## CsCN5 (P21/c)
DFT-r2SCAN results
elastic constant (C46): 1.9 GPa

## tetragonal Zr$_2$Ni$_2$GaBi (I-42d)
DFT-r2SCAN results
largest shear thickness coupling k2: 0.1 %
largest clamped film e31f: 0.10 C/m²
largest harvesting figure: 0.04 GPa

## triclinic MnPt$_2$AsF$_3$ (P-1)
r²SCAN+rVV10 results
largest atomic moment: 4.18 μB
magnetisation: 0.00 T
size of the spin polarisation at Fermi level: 0.00 %
lead of parallel spins over the best other order: -25 meV per magnetic atom

## monoclinic LaCuS$_2$ (P2$_1$/c), La interstitial
r²SCAN with HSE06 band edges results
unpaired electrons (charge +3): 0.00
unpaired electrons (charge +2): 1
unpaired electrons (charge +1): 0.00
unpaired electrons (charge 0): 1
unpaired electrons (charge -1): 0.00

## monoclinic Cu$_2$HgSiTe$_2$S$_2$ (C2), holes in the valence band
HSE06 + SOC results
highest power factor over relaxation time (300 K): 17 ×10¹⁰ W/(m K² s)
highest power factor over relaxation time (600 K): 39 ×10¹⁰ W/(m K² s)
highest power factor over relaxation time (900 K): 58 ×10¹⁰ W/(m K² s)

## tetragonal FeNiPd$_2$ (P4/mmm)
DFT-r2SCAN results
magnetic moment: 1.2 μB/atom

## orthorhombic TiNbAs (Pnma)
DFT-r2SCAN results
states at the Fermi level: 0.49 per eV per atom

## rhombohedral Al$_7$P$_6$Sb (R3m)
DFT-r2SCAN results
remark: without LO-TO splitting
highest zone-center phonon: 474 cm-1

## tetragonal SrZn$_2$Al$_6$ (P4/mmm)
DFT-r2SCAN results
unscreened plasma energy of free electrons: 6.68 eV
least unscreened plasma energy over polarisations: 4.41 eV
lowest plasmon: 13.71 eV
plasmonic quality −ε1/ε2 at 633 nm: 0.48
sunlight absorbed by an opaque piece: 23 %
daylight through a 10 nm film: 9 %

## orthorhombic Ba$_3$Ag$_3$InTe$_6$ (Cmc2$_1$)
r²SCAN+rVV10 shifted to the HSE06 gap results
refractive index at long wavelengths: 2.83
electronic permittivity: 8.03
refractive index at 589 nm: 3.29
birefringence at long wavelengths: 0.049
birefringence at 589 nm: 0.056
onset of direct absorption at 1 per μm: 1.59 eV

## Y3CuSnS7 (P63)
DFT-r2SCAN results
energy above hull: 15 meV/atom
cohesive energy: 5.01 eV/atom
density: 4.35 g/cm³
formation energy with spin-orbit coupling: -1.661 eV/atom
expt.: density 4.468 g/cm³ (hexagonal, X-ray density)

## monoclinic Ce$_5$Nb$_2$O$_{12}$ (C2/m)
r²SCAN+U results
volume: 15 Å³/atom

## monoclinic InGaN$_2$ (P2/m)
DFT-r2SCAN results
computed band gap: 0.6 eV
expt.: In0.5Ga0.5N (alloy, wurtzite, P63mc): band gap 1.75 eV (film, 295 K, optical absorption)

## CoIn2TeO8 (Cmmm), at 600 K
r²SCAN+U results
frequency below which heat is carried (50%): 89 cm-1
frequency below which heat is carried (90%): 269 cm-1

## rhombohedral Na$_6$Be$_3$(BO$_3$)$_4$ (R3c)
DFT-HSE06 results
computed band gap: 4.9 eV

## LaYMg (I4mm)
DFT-r2SCAN results
states at the Fermi level per eV per atom of its element (La 5d): 1.06
states at the Fermi level per eV per atom of its element (La 4f): 0.094
states at the Fermi level per eV per atom of its element (Y 4d): 0.91

## monoclinic SrCu$_2$Zn$_2$ (C2/c)
DFT-r2SCAN results
mean Bader charge (Sr): 1.38 e
mean Bader charge (Cu): -0.49 e
mean Bader charge (Zn): -0.19 e

## cubic NiSb$_3$ (Im-3)
PBEsol + SOC results
electron phonon coupling lambda: 0.44
three lowest branches share of lambda: 13 %
superconducting temperature: 0.42 K
superconducting temperature anisotropic: 0.48 K
superconducting temperature by McMillan's formula: 0.49 K
superconducting temperature by Allen and Dynes formula: 0.50 K

## CuZnGaSe3 (Cm), at 300 K
DFT-r2SCAN results
frequency below which heat is carried in 100 nm grains (50%): 51 cm-1
frequency below which heat is carried in 100 nm grains (90%): 106 cm-1

## cubic IrPTe (P2$_1$3), absolute temperature 300 K
DFT-r2SCAN results
cubic forces at classical thermal displacements percent of harmonic: 10
four phonon percent of heat carrying phonons scattering: 5
tunnelling percent of conductivity: 0.00

## MnSiB (P21/m)
DFT-r2SCAN results
shear modulus: 159 GPa
Young's modulus: 381 GPa
Poisson ratio: 0.20
density: 5.29 g/cm³
hydrostatic bulk modulus: 210 GPa
universal anisotropy index: 0.53

## orthorhombic La$_3$FeO$_6$ (Cmc2$_1$), absolute temperature 300 K
r²SCAN+U results
frequency below which heat is carried (50%): 45 cm-1
frequency below which heat is carried (90%): 137 cm-1

## tetragonal CaGaAlSe$_4$ (P4/nbm), holes in the valence band
HSE06 + SOC results
Seebeck coefficient at 900 K (doping 1e+18 per cm³): 719 μV/K
Seebeck coefficient at 900 K (doping 1e+19 per cm³): 521 μV/K
Seebeck coefficient at 900 K (doping 1e+20 per cm³): 324 μV/K
Seebeck coefficient at 900 K (doping 1e+21 per cm³): 140 μV/K

## Li2TlGaSe4 (Ama2)
PET-OMAD-S (machine-learned potential) results
transverse speed of sound in a polycrystal: 1.626 km/s
elastic Debye temperature: 185.8 K